DFT results

crystal  symmetry  case  theory  volume [Å^3/atom]  experiment
Sr$_4$MgS$_5$  I4/mmm  -  PET-OMat-S (machine-learned potential)  26  -
Mg3BN3  P4/mmm  +2% uniaxial strain along [001]  PET-OMAD-S (machine-learned potential)  11  unstrained Mg3BN3 (P63/mmc): volume = 12.46 Å³/atom (diffraction)
Ge$_2$TeS$_6$  C222$_1$  -  r2SCAN+rVV10  28  -
AgAlTi$_2$O$_6$  C2/m  -  r²SCAN  11  -
GdHS  P-6m2  -  r²SCAN  16  -
LiMnV(PO4)3  P-1  -  r2SCAN+U  12  -
Hf$_3$N$_2$  P$\bar{3}$m1  -  r²SCAN  14  -
Ti$_2$Ru$_2$CoCuAl$_2$  P$\bar{4}$m2  -  HSE06  13  -